Formula  Space group  Method  Result  lab value
cubic perovskite RbCoF3  -  r2SCANh  spin moment of Co 2.64 μB  RbCoF3 (phase not stated): ordered moment 3 μB (for Co, 4.2 K)
CoFe2O4  Imma  DFT (PBEsol)  spin moment of Co 2.30 μB; spin moment of Fe 3.37 μB  -
rock-salt CoO  Fm-3m  revPBE  spin moment of Co 2.38 μB  ordered moment 3.864 μB (for Co, 100 K, neutron powder diffraction)